formula & symmetry & system & theory & remark & result & experiment \\
\hline
AgCu$_{2}$Ru & P3m1 & - & PBEsol & - & bulk resistivity × MFP, basal plane 5.762 10⁻¹⁶ Ω m²; (ρλ)_c 12.39 10⁻¹⁶ Ω m² & - \\
Cs$_{2}$NiTe$_{2}$ & P$\bar{1}$ & - & r2SCAN & - & V/N 41.5 Å³/atom & - \\
HgO$_{2}$Pb & R$\bar{3}$m & - & PBE & - & lowest optical phonon frequency at Γ (imaginary shown as negative) 41.79 cm⁻¹ & - \\
AgCo$_{2}$W & P4/mmm & - & LDA & - & density of states N(E) averaged over approximately E$_{F}$ ± 0.2 eV 1.302 states/eV per atom; avg. Fermi velocity v$_{F}$ 2.150 10⁵ m/s & - \\
alpha-ZrNCl & Pmmn & - & r2SCAN, of the electrons alone & - & double refraction 0.546; optical refractive index 2.217 & - \\
platinum cobaltate & R$\bar{3}$m & - & r2SCAN & - & ΔE$_{f}$ -1.08 eV atom⁻¹ & - \\
MgN$_{6}$TiW$_{3}$ & P$\bar{3}$1m & - & r2SCAN & - & ΔE$_{f}$ -1.03 eV atom⁻¹ & - \\
PtHfSe2S2 & P-3m1 & - & HSE06 & - & theoretical band-gap energy 1.08 eV & - \\
CuScO$_{2}$ doped to 10^20 cm⁻³ with magnesium, grown at 775 °C in 10^−2 bar of hydrogen with anion and copper shares of 0.6 and 0.5 respectively, and subsequently annealed at 775 °C & - & - & HSE06 defect energies in mass-action equilibrium & hydrogen from H2 or its compound with the anion, whichever gives it the lower chemical potential & log10 of the compensating charge density in e/cm³ 16.55 & - \\
AgSb & P3m1 & - & PW91 & doubtful & density of states N(E) averaged over approximately E$_{F}$ ± 0.2 eV 0.372 states/eV per atom; avg. Fermi velocity v$_{F}$ 9.200 10⁵ m/s & - \\
B2 nickel monoaluminide & Pm$\bar{3}$m & at 5 GPa & PBEsol & - & bulk modulus K 196 GPa & NiAl (Pm-3m) at ambient pressure: bulk modulus 166 GPa \\
double perovskite Cl$_{6}$Cs$_{2}$CuSb & - & - & r2SCAN & - & magnetic moment 0.00 μB/atom & - \\
anatase titania & - & at 2.5 GPa & PET-OMAD-S (machine-learned potential) & - & bulk modulus K 199 GPa & TiO2 (I41/amd): bulk modulus 178 GPa (powder, high-pressure X-ray diffraction) \\
VCr & Pm-3m & - & SCAN & doubtful & mixing energy relative to V and Cr in the Im$\bar{3}$m structure -81.58 meV atom⁻¹ & - \\
HKMnO & Cc & - & a study of an altermagnet's splitting in HSE06 (with r2SCAN+rVV10's k-mesh correction) & - & average altermagnetic splitting ⟨ΔE⟩ from HSE06 0.095 eV & - \\
sulvanite-type Cu3TaSe4 & P-43m & - & HSE06 & - & theoretical minimum direct energy gap 3.03 eV & - \\
Sr2CoO3 & C2/m & - & r2SCAN+U & - & magnetic moment 0.00 μB/atom & - \\
fluorite-type PtGa2 & Fm-3m & at 2 GPa & PBEsol & - & V/N 17.1 Å³/atom & PtGa2 (Fm-3m) at ambient pressure: volume 17.21 Å³/atom (diffraction) \\
PdRhZr$_{4}$ & I422 & - & r2SCAN & - & V/N 19.9 Å³/atom & - \\
Hf$_{3}$Ni$_{2}$O$_{13}$Ta$_{2}$ & Pmm2 & - & PBE & - & largest atomic magnetic moment 0.40 μ_B; μ$_{0M}$ 0.00 T; absolute value of the spin polarization at E$_{F}$ 3 %; energy gain of the FM state over the most stable alternative spin configuration -1 meV per magnetic atom & - \\
HgB2S4 & I-4 & - & r2SCAN & - & V/N 17.3 Å³/atom & - \\
LiLaTeF2 & R-3m & - & HSE06 & - & magnetic moment 0.00 μB/atom & - \\
FeRhSbO6 & P42nm & double counting: following, kelvin: 600 & PBEsol+DMFT at 600 K & - & magnetic-ion contribution to the states at the poorer edge of that gap 0.0 % & - \\
Na$_{2}$Ti$_{2}$O$_{4}$(OH)$_{2}$·H$_{2}$O & P2 & - & HSE06 & - & theoretical minimum direct energy gap 4.25 eV & - \\